Simulation summary

With r2SCAN+rVV10 with HSE06 band edges, we obtain for cubic BaF₂ (110)/monoclinic ScNbO₄ (110) a ΔE_v (BaF₂ relative to ScNbO₄) of -2.04 eV and a ΔE_c (BaF₂ relative to ScNbO₄) of 1.66 eV. Calculations on Oᵢ in Li₂O₂Pd (#71) (in the growth that favours it most) with r2SCAN with HSE06 band edges (remark: further charges may be stable) yield an E_f(q = 0, E_F = E_VBM) of 1.00 eV and an E_f(q = -1, E_F = E_VBM) of 3.20 eV. With HSE06 hybrid DFT, we obtain for a random alloy of Lu0.5Dy1.5O3 (Ia-3) (remark: 4f levels left out) a calculated band gap bowing parameter of 0.19 eV. With r2SCAN+U+rVV10, we obtain for CsUVCl6 (P312) an E_above_hull of 101 meV atom⁻¹, a calculated density of 3.42 g/cc and a formation energy E_f calculated with spin–orbit coupling (SOC) of -1.951 eV atom⁻¹. With HSE06 hybrid DFT, we obtain for a vacancy of Ga next to interstitial H in β-Ga2O3 (C2/m) (remark: v_Ga–H_i(+2) can rearrange into a lower defect; the host may rearrange around v_Ga–H_i(+2); v_Ga–H_i can rearrange into a lower defect; v_Ga(+1) can rearrange into a lower defect; the host may rearrange around v_Ga(+1); v_Ga can rearrange into a lower defect) a binding energy E_b for Va_Ga• + Hᵢ• -> (Va_Ga-Hᵢ)•• (positive if bound) of 1.16 eV. Calculations on Ca3MgCu2 (P4/mmm) with PET-OMat-S (machine-learned potential) yield a C44 of 20.44 GPa, a Poisson's ratio (Voigt–Reuss–Hill average) of 0.283, a polycrystalline longitudinal elastic wave velocity v_l of 4.154 km/s, a shear sound speed (polycrystalline) of 2.284 km/s and a Θ_D (elastic) of 258.3 K. With r2SCAN + spin-orbit coupling, we obtain for holes in the valence band of La₂O₅S₂Ti₂ (#139) (remark: The undoped crystal's own electrons and holes change the coefficient by 10 μV/K or more up to 10¹⁸ per cm³ at 900 K, and the second set's often at heavier doping and lower temperature too. Those values hang on the gap, and on giving electrons and holes the same relaxation time. r2SCAN usually makes a gap too narrow. HSE06 gives these bands a gap of 1.98 eV) a Seebeck coefficient at 300 K and a carrier concentration of 1e+18 cm⁻³ of 498 μV/K, a Seebeck coefficient at 300 K and a carrier concentration of 1e+19 cm⁻³ of 300 μV/K, a Seebeck coefficient at 300 K and a carrier concentration of 1e+20 cm⁻³ of 122 μV/K and a Seebeck coefficient at 300 K and a carrier concentration of 1e+21 cm⁻³ of 52 μV/K. Calculations on Rh4AgCu (Amm2) with HSE06 hybrid DFT yield a density of electronic states g(E) within roughly 0.2 eV on either side of the Fermi level of 0.862 states/eV per atom. With r2SCAN+U+rVV10, we obtain for Cl₈KMn₂V (#12) a formation energy of -1.6 eV atom⁻¹. Calculations on Ca₂O₉V₂ (#15) with r2SCAN meta-GGA yield a net spin moment of 0.0 μB per atom. With Stillinger-Weber (force field), we obtain for 15R-SZn (-4.5% uniaxial strain along [1-100]) a volume of 20 Å^3/atom. Measurements on unstrained SZn (15-layer polytype, R3m) find a volume of 19.85 Å³/atom (diffraction). Calculations on Mg₄STe₃ (#31) with r2SCAN+rVV10 and r2SCAN yield an electron polaron coupling constant α of 0.627, an e⁻ polaron binding energy of 25 meV, a polaronic electron mass of 0.25 m_0, a hole polaron coupling constant (Froehlich alpha) of 1.40, an E_bind of the hole polaron of 56 meV and a polaron mass for holes of 1.2 m_0. With r2SCAN+rVV10, we obtain for C₂H₂Cl₂N₂PbS₂ (#19) a second-order elastic constant C11 of 30.2 GPa, a second-order elastic constant C12 of 13.8 GPa, a second-order elastic constant C13 of 14.0 GPa, a second-order elastic constant C22 of 41.5 GPa, a second-order elastic constant C23 of 8.4 GPa and a second-order elastic constant C33 of 30.4 GPa. With r2SCAN+rVV10, we obtain for Na₃Sc₃Se₈Te (#166) an E_above_hull of 6 meV atom⁻¹, a cohesion energy of 4.15 eV atom⁻¹, a calculated density of 4.39 g/cc and a formation energy E_f calculated with spin–orbit coupling (SOC) of -1.471 eV atom⁻¹. Calculations on AlHfZn (#107) (on the lattice of MgHfZn) with r2SCAN meta-GGA yield an intrinsic resistivity at 300 K of 28 μΩ·cm. Calculations on BCo₂Pd (#63) with PET-OMat-S (machine-learned potential) yield a lowest Γ-point phonon frequency excluding acoustic modes (imaginary reported as negative) of 115.9 cm⁻¹. Calculations on Y2RuRh3Si4 (P-4m2) with r2SCAN meta-GGA yield an unscreened intraband plasma energy of 4.10 eV, a minimum Drude plasma frequency over polarization directions of 3.79 eV, an energy of the lowest-lying plasmon of 17.25 eV, a solar absorptance of an opaque sample of 44 %, a luminous transmittance T_lum for a 10 nm thin film of 30 % and a width of the hyperbolic frequency range of 0.00 eV. Calculations on Na₂O₄SiZn (#33) with r2SCAN meta-GGA yield a highest electromechanical coupling k² in the thickness-shear mode of 0.1 %, a maximum e_31,f of 0.06 C m⁻² and a maximum piezoelectric energy-harvesting figure of merit (FOM) of 0.09 GPa. With r2SCAN+rVV10, we obtain for Cd₅I₄P₂ (#6) a formation energy of -0.4 eV atom⁻¹. With r2SCAN meta-GGA, we obtain for Pt2Al (Fm-3m) a bulk modulus K of 190 GPa. With r2SCAN + spin-orbit coupling, we obtain for holes in the valence band of δ-O₃U (remark: The undoped crystal's own electrons and holes change the coefficient by 10 μV/K or more up to 10¹⁸ per cm³ at 900 K, and the second set's often at heavier doping and lower temperature too. Those values hang on the gap, and on giving electrons and holes the same relaxation time. r2SCAN usually makes a gap too narrow. HSE06 gives these bands a gap of 2.39 eV) a Seebeck coefficient at 300 K and a carrier concentration of 1e+18 cm⁻³ of 519 μV/K, a Seebeck coefficient at 300 K and a carrier concentration of 1e+19 cm⁻³ of 323 μV/K, a Seebeck coefficient at 300 K and a carrier concentration of 1e+20 cm⁻³ of 144 μV/K and a Seebeck coefficient at 300 K and a carrier concentration of 1e+21 cm⁻³ of 38 μV/K. With r2SCAN meta-GGA, we obtain for AlMn₃Ti₂ (#123) a net spin moment of 0.0 μB per atom. Calculations on orthorhombic LaInO₃ (001) covered by cubic CdSe (110) with r2SCAN+rVV10 yield a work of interfacial separation of 1.17 J m-2, a shortest interatomic distance across the interface of 2.27 Å and an interface dipole barrier of 0.72 eV. Calculations on Cs2Cu3AcF12 (R-3m) with r2SCAN meta-GGA yield a density of states at the Fermi level of 0.037 per eV per atom. With HSE06 hybrid DFT, we obtain for BaN₄Sr₂W (#31) a calculated electronic band gap of 3.1 eV. With HSE06 hybrid DFT, we obtain for Cl₆Cs₂KLa (#225) a calculated minimum direct band gap of 6.368 eV. Calculations on Cl₁₂Mn₅Sn (#12) with r2SCAN+U+rVV10 yield an EFG V_zz (Sn) of 3.24 ×10²¹ V/m² and a (V_xx − V_yy)/V_zz at the Sn site of 0.01. With r2SCAN+rVV10, we obtain for amorphous Zr₀.₆₂Hf₀.₃₈O₁.₀₄₂N₀.₆₃₉ (remark: a learned potential made the glass) a phonon heat capacity C_v(500 K) in the harmonic approximation of 0.398 J/g·K and a phonon heat capacity C_v(600 K) in the harmonic approximation of 0.411 J/g·K. Calculations on conduction-band electrons in AlCs₃Ge₂O₇ (#15) with r2SCAN + spin-orbit coupling yield a Seebeck coefficient at 900 K and a carrier concentration of 1e+18 cm⁻³ of -527 μV/K, a Seebeck coefficient at 900 K and a carrier concentration of 1e+19 cm⁻³ of -331 μV/K and a Seebeck coefficient at 900 K and a carrier concentration of 1e+20 cm⁻³ of -150 μV/K. With r2SCAN meta-GGA, we obtain for MgNi₁₁ (#12) a bulk modulus K of 192 GPa. Calculations on Ga₄Sn₂Sr₃ (#12) with r2SCAN meta-GGA yield a σ_abs/V for a small spherical nanoparticle in water at λ = 400–700 nm of 12 μm²/μm³ and a σ_abs/V for a small spherical nanoparticle in water at λ = 700–1350 nm of 5.8 μm²/μm³. Calculations on Fe2CoPt8 (C2/m) with DFT (PBEsol) yield a calculated density of 18.53 g/cc, an avg. NN distance r_NN of 2.633 Å, a lattice parameter a of 13.82 Å, a lattice constant b of 3.833 Å, a unit-cell edge length c of 6.059 Å and a ∠(a, c) of the conventional cell of 104.8 deg.